First-principles data

1. rock-salt strontium telluride, +3.6% biaxial strain in the (111) plane, other dimensions held: HSE06@PBE calculated lowest direct bandgap 3.273 eV [experiment: unstrained SrTe (Fm-3m): smallest direct gap 3.6 eV (optical spectroscopy)]
2. CsNiO₂ (Cmcm): r2SCAN meta-GGA density ρ 4.39 g/cc, decomposition energy ΔE_d (compound minus competing phases) -3 meV atom⁻¹, cohesive energy 4.05 eV/atom, DOS at E_F 0.26 per eV per atom
3. GdCuSb2 (P4/nmm): r2SCAN meta-GGA E_form -0.7 eV/atom
4. tetragonal indium monotelluride: r2SCAN meta-GGA E_form -0.4 eV/atom [experiment: formation enthalpy -17.2 kcal/mol (298 K)]
5. TlBaBiSnTe₅ (Cmc2₁): r2SCAN+rVV10 calculated E_gap 0.0 eV
6. potassium lanthanum sulfide (R3̄m), +1.5% biaxial strain in the (0001) plane: GGA-PBEsol calculated lowest direct bandgap 2.856 eV
7. (112̄0) Li₄CaMgSi₂ surface (R3m), 9.0 Å film: r2SCAN+D4 (remark: doubtful: it includes the strain energy of another functional's geometry) E_surf 0.8 J/m2
8. indium (I4/mmm): r2SCAN meta-GGA basal-plane ρλ 6.742 10⁻¹⁶ Ω m², ρλ product along [001] 7.753 10⁻¹⁶ Ω m²
9. B2 strontium oxide: GGA-PBE mean atomic volume 15 Å^3/atom [experiment: SrO (Fm-3m): volume 17.01 Å³/atom (diffraction)]
10. lanthanum hexaboride (Pm3̄m): WC density of states within about 0.2 eV of the Fermi energy 0.130 states/eV per atom
11. RbScH₄ (P4/mmm): r2SCAN meta-GGA calculated direct band gap 1.64 eV
12. Zr₃Cu₄Pb₂ (P6̄2m): GGA-PBEsol calculated E_gap 0.0 eV